{"compound": "BaLa4Cu5O12", "space_group": "P4/m", "method": "r2SCAN shifted to the HSE06 gap", "optical absorption edge at 1 μm⁻¹ (direct transitions only) [eV]": 3.21, "theoretical absorption edge offset above Eg [eV]": 0.45, "optical absorption edge at 10 μm⁻¹ (direct transitions only) [eV]": 3.26, "absorption coefficient at 589 nm from direct transitions [per μm]": 0.00, "theoretical maximum power conversion efficiency of a 0.5 μm thick solar cell from direct absorption [%]": 2.5}
{"compound": "trigonal SrCa₂As₂", "space_group": "P3̄m1, trigonal", "system": "electrons as charge carriers", "method": "HSE06 + spin-orbit coupling", "absolute Seebeck coefficient S(T = 300 K) at doping level N = 1e+18 cm⁻³ [μV/K]": -546, "absolute Seebeck coefficient S(T = 300 K) at doping level N = 1e+19 cm⁻³ [μV/K]": -350, "absolute Seebeck coefficient S(T = 300 K) at doping level N = 1e+20 cm⁻³ [μV/K]": -166, "absolute Seebeck coefficient S(T = 300 K) at doping level N = 1e+21 cm⁻³ [μV/K]": -53}
{"compound": "tetragonal Rb₂MnSnS₄", "space_group": "I4̄, tetragonal", "method": "r2SCAN+rVV10", "5p-projected electron count per Sn site in the occupied bands": 2.0, "3p-projected electron count per S site in the occupied bands": 5.0, "mean energy of the filled sulfur 3p states measured from the valence band edge [eV]": -2.34}
{"compound": "rhombohedral NaLaIn₂I₆", "space_group": "R3, rhombohedral", "method": "HSE", "theoretical lowest direct bandgap [eV]": 3.523, "harmonic average of the effective mass of holes over crystal directions [m0]": 1.191}
{"compound": "rhombohedral Ti₄C₃O(011̄8) surface", "space_group": "R3̄m, rhombohedral", "system": "top layer Ti₄C₃O, then Ti₄C₃O", "method": "r²SCAN", "surface energy σ [J m-2]": 1.66}
{"compound": "orthorhombic YVB₄", "space_group": "Pbam, orthorhombic", "method": "r²SCAN", "unscreened Drude ħω_p [eV]": 1.88, "minimum unscreened ħω_p over polarizations [eV]": 1.43, "energy of the lowest plasmon mode [eV]": 19.98, "total solar absorptance of an opaque surface [%]": 51, "luminous transmittance T_lum for a 10 nm thin film [%]": 26, "bandwidth of hyperbolic dispersion [eV]": 0.00}
{"compound": "monoclinic Ta₂Se", "space_group": "C2/m, monoclinic", "method": "HSE", "theoretical band gap including spin-orbit coupling [eV]": 0.00, "experimental value": "Ta2Se (P4/nmm): band gap 0 eV (a metal, no gap)"}
{"compound": "monoclinic MgAu₂", "space_group": "C2/m, monoclinic", "method": "r²SCAN", "avg. Im ε_inter for λ from 800 to 2500 nm": 34}
{"compound": "rhombohedral CrTiN₂", "space_group": "R3̄m, rhombohedral", "method": "r²SCAN", "3d-projected electron count per Cr site in the occupied bands": 4.4, "band center ε_3d − EF of occupied Cr states [eV]": -3.48, "3d-projected electron count per Ti site in the occupied bands": 2.4, "band center ε_3d − EF of occupied Ti states [eV]": -4.30, "2p-projected electron count per N site in the occupied bands": 4.2, "band center ε_2p − EF of occupied N states [eV]": -5.53}
{"compound": "rhombohedral Ba₈Bi₃AsBr₄", "space_group": "R3̄m, rhombohedral", "method": "r2SCAN+rVV10", "distance to the convex hull [meV/atom]": 47, "cohesive energy [eV atom⁻¹]": 3.89, "density [g/cm3]": 5.32, "spin-orbit-corrected formation energy per atom [eV atom⁻¹]": -1.734}
{"compound": "Ti4NbZn", "space_group": "C2/m", "method": "r²SCAN", "Nb-site Vzz [×10²¹ V/m²]": 2.96, "η of the EFG at Nb": 0.12, "Nb NQCC (absolute value) [MHz]": 22.9, "highest ν_NQR(Nb) [MHz]": 3.81, "Zn-site Vzz [×10²¹ V/m²]": 1.31, "η of the EFG at Zn": 0.96}
{"compound": "1T-titanium(IV) sulfide", "method": "GFN1-xTB (tight binding)", "remark": "doubtful: it relaxed to a cell whose proportions differ from the given one's by over 8%", "lowest zone-center optical phonon frequency (negative if imaginary) [cm^-1]": 223.1}
{"compound": "hexagonal LaCl3", "space_group": "P63/m", "method": "r²SCAN", "average volume per atom [Å³ per atom]": 26.8}
{"compound": "orthorhombic MgMn₂Se₂Te", "space_group": "Imm2, orthorhombic", "method": "DFT-LDA", "remark": "not the ground state", "maximum site-projected spin moment [Bohr magnetons]": 4.293}
{"compound": "trigonal Y₃SiS₂", "space_group": "P3̄m1, trigonal", "method": "r²SCAN", "Fermi-level DOS projected onto Y 4d orbitals (per eV per Y atom)": 0.43, "Fermi-level DOS projected onto Si 3p orbitals (per eV per Si atom)": 0.19, "Fermi-level DOS projected onto S 3p orbitals (per eV per S atom)": 0.070}
{"compound": "monoclinic Pd₅AuAl₆", "space_group": "P2/m, monoclinic", "method": "r²SCAN", "electronic DOS in a window of about ±0.4 eV centered on the Fermi energy [states/eV per atom]": 0.260}
{"compound": "orthorhombic LaIn₂Bi₂", "space_group": "Cmcm, orthorhombic", "method": "r2SCAN+rVV10", "(ρλ)_max (worst transport axis) [×10⁻¹⁶ Ω m²]": 62.7}
{"compound": "LaTiTaO6", "space_group": "C2", "method": "r²SCAN", "E_form [eV atom⁻¹]": -3.46}
{"compound": "kesterite Ag₂ZnSiS₄", "method": "r²SCAN", "E_form [eV atom⁻¹]": -0.61}
{"compound": "wurtzite BAs", "space_group": "P63mc", "method": "r²SCAN", "bulk modulus B0 [GPa]": 141, "experimental value": "BAs (cubic, F-43m): bulk modulus 142 GPa (single crystal)"}
{"compound": "orthorhombic NiPtAl₂O₈", "space_group": "Pmmm, orthorhombic", "method": "BEEF-vdW", "average volume per atom [Å³ per atom]": 9.9}
{"compound": "MoSTe", "space_group": "P6₃/mmc, hexagonal", "system": "random solid solution", "method": "r2SCAN+rVV10", "E_form [eV atom⁻¹]": -0.62}
{"compound": "Zn5TeSe4", "space_group": "R3m", "system": "at 300 K", "method": "r²SCAN", "lattice thermal conductivity κL in the a direction [W/mK]": 12, "lattice thermal conductivity κl in the b direction [W/mK]": 12, "c-axis lattice thermal conductivity [W/mK]": 9.0}
{"compound": "monoclinic InGaZnO₄ (indium gallium zinc oxide)", "space_group": "P2/m, monoclinic", "system": "V_In-Li_Zn pair, alloy with ordered site occupancy", "method": "HSE", "remark": "Li_Zn–v_In(0) can rearrange into a lower defect; the host may rearrange around Li_Zn–v_In(0); Li_Zn–v_In can rearrange into a lower defect; the host may rearrange around v_In(0)", "binding energy of the complex for neutral defects (> 0 is attractive) [eV]": 0.92}
{"compound": "tetragonal SrMgAu₂Al", "space_group": "I4̄m2, tetragonal", "method": "r²SCAN", "shear elastic modulus [GPa]": 20.8, "elastic modulus (E) [GPa]": 56.5, "Poisson's ratio": 0.36, "density [g/cm3]": 7.88, "bulk modulus [GPa]": 67.1, "universal anisotropy index A^U": 0.64}
{"compound": "orthorhombic Ti₃PtN", "space_group": "Cmcm, orthorhombic", "method": "r²SCAN", "theoretical E_gap [eV]": 0.00}
{"compound": "B20 ruthenium monosilicide", "system": "point defect B_Si", "method": "r2SCAN with HSE06 band edges", "acceptor ionization energy (0/-) [eV]": 0.01, "Ec − ε(0/-) [eV]": 0.73}
{"compound": "K2HfCl2F4", "space_group": "C2/m", "method": "r2SCAN shifted to the HSE06 gap", "refractive index at 589 nm at 25° to the c axis": 1.53, "index of refraction along b at a wavelength of 589 nm": 1.55, "RI at 589 nm (vibration direction 21° from a)": 1.62}
{"compound": "CaScIr", "space_group": "P4/nmm", "method": "r²SCAN", "reflectivity at 450 nm [%]": 41, "reflectivity at 550 nm [%]": 34, "reflectivity at 633 nm [%]": 58, "reflectivity at 650 nm [%]": 59}
{"compound": "tetragonal Co₂Cu₂Ag₃Al", "space_group": "P4mm, tetragonal", "method": "PBEsol+DMFT", "largest screened d-shell local moment in the paramagnetic phase [Bohr magnetons]": 1.600, "largest instantaneous d-shell moment m_inst [Bohr magnetons]": 1.836}
{"compound": "tetragonal Ti₂RhAl", "space_group": "I4/mmm, tetragonal", "method": "r²SCAN", "mean Bader effective charge QB of Ti [e]": 0.69, "mean Bader effective charge QB of Rh [e]": -2.00, "mean Bader effective charge QB of Al [e]": 0.63}
{"compound": "Ag3NbSe4", "space_group": "P-43m", "method": "r2SCAN+rVV10 and r2SCAN", "Frohlich constant for electrons": 0.312, "polaronic binding energy of a conduction electron [meV]": 7.6, "electron polaron mass [m0]": 1.3, "hole Fröhlich coupling constant": 0.239, "hole polaron stabilization energy [meV]": 5.8, "hole polaron effective mass [m0]": 0.73}